DFT results

formula; symmetry; case; observed; method; remark; theoretical E_gap [eV]
Fe3NiB2; Fmm2; -; -; DFT-HSE06; -; 0.00
Ba2Sn; Fm-3m; -; -; DFT-r2SCAN; -; 0.33
AgNi2O4; R-3m; -; -; DFT-HSE06; -; 0.00
MgHg3Se4; R3m; -; -; DFT-HSE06; -; 0.38
EuBiO2F; P21/m; -; -; DFT-HSE06; -; 0.00
cubic boron arsenide; -; -; band gap = 1.83 eV (zincblende, single crystal, UV-Vis transmission); HSE06+D3; -; 1.79
V5Ru3; P4/mmm; +2.25% biaxial strain in the (001) plane; -; DFT-HSE06; -; 0.00
BiO2; Pmc21; -; BiO2 (monoclinic, C2/c): optical gap = 2.0 eV (powder, UV-Vis diffuse reflectance); DFT-HSE06; -; 1.77
LiBaMnS3; P21/m; -; -; DFT-HSE06; -; 1.19
Sr3Bi2Se6; R-3m; under uniaxial strain of +2.4% in the [1-100] direction, other dimensions fixed; -; HSE06+D3(BJ); -; 1.24
Sn5SiP6; Cm; -; -; HSE06+D3(BJ); doubtful; 0.23
Pd2Si; P63/mmc; -; Pd2Si (P-62m): band gap = 0 eV (a metal, no gap); optB86b-vdW; -; 0.00
MnPbTeO6(11-20) slab; P312; t_film = 10.2 Å; -; HLE16; not the ground state; 0.62
MgCd3SeTe3; Amm2; -; -; LC-ωPBE; -; 6.09
Bi2MnGaO6; P1; -; -; DFT-HSE06; -; 2.49
Na2Yb(CO3)2F; C2/c; -; -; DFT-r2SCAN; -; 0.68
Ra3Sc2UO9; P-3m1; -; -; DFT-HSE06; -; 3.46
inverse Heusler Mn2CoGe; -; -; -; PBEsol+DMFT; -; 0.00
Cs2PdH2; I4/mmm; -; -; DFT-HSE06; -; 2.06
NiPtGeO5; P-1; -; -; r²SCAN+U; -; 1.41
C9H10ClNO5S; P-1; -; -; DFT-HSE06; -; 3.04
PtTeIBr; P21/m; -; -; DFT-HSE06; -; 0.39
CsKCaBr4; I4mm; -; -; DFT-HSE06; -; 5.37
Ta2Si2P5; R3m; -; -; r²SCAN+rVV10; -; 0.00